First-principles data

Q: What does PBEsol+DMFT at 600 K give for trigonal sodium titanium chloride NaTi6Cl16 [P-3m1] (double counting: following, kelvin: 600)?
A: The magnetic-ion character at the poorer band edge in DMFT, set to 0 if gapless or if a wide band determines the gap is 0.0 % and the electronic heat capacity coefficient by DMFT is 193 mJ/(mol K²).

Q: What does PET-OMAD, harmonic (on a structure that the potential relaxed and DFT didn't) give for CsSrAs [P-62m] (element: Sr)?
A: The upper edge divided by lower edge of the lowest-frequency gap in the phonon spectrum computed with a machine-learning force field (1 without a gap) is 1.12, the ZPE (MLIP) is 15.2 meV atom⁻¹, the vibrational entropy at 298 K from a machine-learning potential is 154.5 J/(mol K), the constant-volume heat capacity CV at 298 K (MLIP, harmonic approximation) is 73.8 J/(mol K) and the centroid of the Sr partial VDOS from a machine-learned force field (MLFF) is 88 cm⁻¹.

Task: estimate the PET-OMAD-S (machine-learned potential) result for rhombohedral gallium aluminum antimonide GaAlSb2 [R3m].
Answer: frequency of the lowest Γ-point optical mode (negative values denote imaginary frequencies) 46.29 cm⁻¹, average linear CTE at room temperature 6.209 ppm/K, in-plane (⊥ c) coefficient of linear thermal expansion at room temperature 7.228 ppm/K, c-axis coefficient of thermal expansion (CTE) at room temperature 4.170 ppm/K, mean Gruneisen parameter ⟨γ⟩ (300 K) 0.669 and Cp (300 K) 93.56 J/(mol K)

Task: estimate the a learned potential, harmonic, on a structure that the potential relaxed and DFT didn't result for SrCaHg2O4 [R-3m].
Answer: upper edge divided by lower edge of the lowest-frequency gap in the phonon spectrum computed with a machine-learning force field (1 without a gap) 1.58, ZPE (MLIP) 50.0 meV atom⁻¹ and vibrational entropy at 298 K from a machine-learning potential 229.6 J/(mol K)

Q: What does PBEsol, quasi-harmonic to first order, at constant pressure, with the electrons' part, if any give for rhombohedral BaSn(PO4)2 [R-3]?
A: The PBEsol specific heat at constant pressure at room temperature is 208 J/(mol K).

Q: What does PBEsol give for AlB2-type ScB2 [P6/mmm] (at 15 GPa)?
A: The S at 298.15 K is 29.688 J/(mol K).

Task: estimate the LDA result for α-Ca.
Answer: average linear CTE at room temperature 19.16 ppm/K, mean Gruneisen parameter ⟨γ⟩ (300 K) 0.997, Cp (300 K) 25.50 J/(mol K) and S at 298.15 K 41.45 J/(mol K)
When it is measured, the linear thermal expansion coefficient is 22 10⁻⁶/K (below 300 C), the Grüneisen parameter is 1.09 (fcc), the heat capacity is 25.9 J/(mol K) (298 K) and the standard entropy is 41.6 J/(mol K) (298.15 K, evaluated compilation).

Task: estimate the PBEsol result for antifluorite Na2Te.
Answer: frequency of the lowest Γ-point optical mode (negative values denote imaginary frequencies) 137.5 cm⁻¹, average linear CTE at room temperature 26.99 ppm/K, mean Gruneisen parameter ⟨γ⟩ (300 K) 1.297, Cp (300 K) 74.88 J/(mol K) and S at 298.15 K 124.83 J/(mol K)
In the lab, it shows a heat capacity of 77.3 J/(mol K) (C1 type, 298.15 K).

Q: What does PBEsol, harmonic give for monoclinic SrB2O4 [C2]?
A: The phonon zero-point energy (ZPE) with the PBEsol functional is 104.3 meV atom⁻¹ and the PBEsol vibrational entropy S_vib at 298 K is 119.0 J/(mol K).

Task: estimate the PET-MAD, harmonic, on a structure that the potential relaxed and DFT didn't result for tetragonal thorium beryllium gallium boride ThBeGa2B [I4mm] (element: B).
Answer: upper edge divided by lower edge of the lowest-frequency gap in the phonon spectrum computed with a machine-learning force field (1 without a gap) 1.29, ZPE (MLIP) 44.7 meV atom⁻¹, vibrational entropy at 298 K from a machine-learning potential 138.0 J/(mol K), centroid of the B partial VDOS from a machine-learned force field (MLFF) 324 cm⁻¹, force constant averaged over B atoms (ML potential) 71 N/m and MLIP-predicted per-axis RMS thermal displacement of B atoms at 0 K 0.0717 Å

Task: estimate the a learned potential, harmonic, at constant volume, on a structure that the potential relaxed and DFT didn't result for rhombohedral NaSr3SbO6 [R-3c] (element: Sb).
Answer: constant-volume heat capacity CV at 298 K (MLIP, harmonic approximation) 224 J/(mol K)

Task: estimate the a learned potential, harmonic, on a structure that the potential relaxed and DFT didn't result for tetragonal lanthanum rhodium antimonide LaRh2Sb2 [P4/nmm] (element: La).
Answer: upper edge divided by lower edge of the lowest-frequency gap in the phonon spectrum computed with a machine-learning force field (1 without a gap) 1, ZPE (MLIP) 25.7 meV atom⁻¹, vibrational entropy at 298 K from a machine-learning potential 191.5 J/(mol K), centroid of the La partial VDOS from a machine-learned force field (MLFF) 96 cm⁻¹ and MLIP-predicted per-axis RMS thermal displacement of La atoms at 298 K 0.087 Å

Task: estimate the PBEsol result for cubic Zn4TeO3 [P-43m].
Answer: average linear CTE at room temperature 8.422 ppm/K, mean Gruneisen parameter ⟨γ⟩ (300 K) 1.065, Cp (300 K) 178.24 J/(mol K) and S at 298.15 K 234.64 J/(mol K)

Q: What does PET-OMAD-S (machine-learned potential) give for AlB2-type TaB2?
A: The S at 298.15 K is 48.45 J/(mol K).
When TaB2 (P6/mmm) is measured, the standard entropy is 44.4 J/(mol K) (298 K).

Q: What does PET-OMAD-S (machine-learned potential) give for K4BeP2 [R-3m]?
A: The S at 298.15 K is 268.17 J/(mol K).

Task: estimate the PBEsol result for D022 TaAl3.
Answer: S at 298.15 K 96.12 J/(mol K)